{"formula": "Ba3PrRu2O9 (P63/mmc, Z = 2, diffraction)", "source": "measured", "volume of the conventional unit cell": "438.2 Å³, or 14.61 Å³ per atom"}
{"formula": "HfSiTe (P4/nmm, 6 atoms per cell)", "source": "measured", "volume of the conventional unit cell": "131.1 Å³, or 21.84 Å³ per atom"}
{"formula": "BaBiClO2 (Cmcm, Z = 4, single crystal, single-crystal X-ray diffraction)", "source": "measured", "volume of the conventional unit cell": "432.1 Å³, or 21.61 Å³ per atom"}
{"formula": "HgTl2SiTe4 (tetragonal, I-42m, Z = 2)", "source": "measured", "volume of the conventional unit cell": "495.9 Å³, or 30.99 Å³ per atom"}
{"formula": "CaCo2Ge2 (I4/mmm, Z = 2)", "source": "measured", "volume of the conventional unit cell": "165.3 Å³, or 16.53 Å³ per atom"}
{"formula": "PrPt2Si2 (CaBe2Ge2-type tetragonal, P4/nmm, Z = 2, powder X-ray diffraction)", "source": "measured", "volume of the conventional unit cell": "176.1 Å³, or 17.61 Å³ per atom"}
{"formula": "Nd2Zr2O7 (pyrochlore, Fd-3m, 88 atoms per cell, 290 K, synchrotron powder XRD)", "source": "measured", "volume of the conventional unit cell": "1216 Å³, or 13.82 Å³ per atom"}
{"formula": "RbAuS (Cmcm, Z = 4, diffraction)", "source": "measured", "volume of the conventional unit cell": "355.5 Å³, or 29.63 Å³ per atom"}
{"formula": "YB4 (tetragonal D1e, P4/mbm, 20 atoms per cell)", "source": "measured", "volume of the conventional unit cell": "201.6 Å³, or 10.08 Å³ per atom"}
{"formula": "PrO2 (Fm-3m, Z = 4, diffraction)", "source": "measured", "volume of the conventional unit cell": "156.9 Å³, or 13.08 Å³ per atom"}
{"formula": "ZnSb2O6 (P42/mnm, 18 atoms per cell, diffraction)", "source": "measured", "volume of the conventional unit cell": "201.5 Å³, or 11.19 Å³ per atom"}
{"formula": "Sn (α, Fd-3m, 8 atoms per cell)", "source": "measured", "volume of the conventional unit cell": "273.2 Å³, or 34.15 Å³ per atom"}
{"formula": "LiCdP (MgAgAs type, F-43m, Z = 4)", "source": "measured", "volume of the conventional unit cell": "227 Å³, or 18.92 Å³ per atom"}
{"formula": "NbO (NaCl type, Pm-3m, Z = 3)", "source": "measured", "volume of the conventional unit cell": "74.6 Å³, or 12.43 Å³ per atom"}
{"formula": "LuMnO3 (P63cm, Z = 6, 293 K, diffraction)", "source": "measured", "volume of the conventional unit cell": "358.7 Å³, or 11.96 Å³ per atom"}
{"formula": "Y (α, hcp, P63/mmc, 2 atoms per cell, 298 K)", "source": "measured", "volume of the conventional unit cell": "65.94 Å³, or 32.97 Å³ per atom"}
{"formula": "Ta3Sb (Pm-3n, 8 atoms per cell, diffraction)", "source": "measured", "volume of the conventional unit cell": "145.9 Å³, or 18.24 Å³ per atom"}
{"formula": "NaMgF3 (Pnma, 20 atoms per cell, 225 K, diffraction)", "source": "measured", "volume of the conventional unit cell": "224.6 Å³, or 11.23 Å³ per atom"}
{"formula": "Fe3Si (BiF3 type, Fm-3m, 16 atoms per cell)", "source": "measured", "volume of the conventional unit cell": "180.5 Å³, or 11.28 Å³ per atom"}
{"formula": "W (β, cubic, Pm-3n, 8 atoms per cell)", "source": "measured", "volume of the conventional unit cell": "128.5 Å³, or 16.06 Å³ per atom"}
{"formula": "CsN3 (I4/mcm, 16 atoms per cell, X-ray diffraction)", "source": "measured", "volume of the conventional unit cell": "346.2 Å³, or 21.64 Å³ per atom"}
{"formula": "SrVHO2 (P4/mmm, 5 atoms per cell)", "source": "measured", "volume of the conventional unit cell": "56.45 Å³, or 11.29 Å³ per atom"}
{"formula": "SmVO4 (ZrSiO4 type, I41/amd, 24 atoms per cell)", "source": "measured", "volume of the conventional unit cell": "331 Å³, or 13.79 Å³ per atom"}
{"formula": "SbS24I3 (R3m, hexagonal axes, 84 atoms per cell, diffraction)", "source": "measured", "volume of the conventional unit cell": "2362 Å³, or 28.12 Å³ per atom"}